Computed values

Pb2FeTaO6 in P4/mmm (under biaxial strain of -3.6% in the (110) plane, other dimensions fixed) was studied in OFR2 (remark: not the ground state), where its density of electronic states g(E) within roughly 0.2 eV on either side of the Fermi level equals 0.235 states/eV per atom, its electron spin polarization in an energy window around EF equals -40.42 % and its largest local magnetic moment (spin contribution) equals 2.479 μ_B. Measurements on unstrained Pb2FeTaO6 (alloy, R3m) find an ordered moment of 3.08 μB (for Fe, 10 K, neutron powder diffraction).

Within DFT-PBEsol, CoFe in Cmme ([010], [100] shear strain component = +2.25%) is found to have a net magnetic moment μ of 2.09 Bohr magnetons per atom. In experiments on unstrained CoFe (Pm-3m), the saturation moment per atom is 2.42 μB (ordered alloy).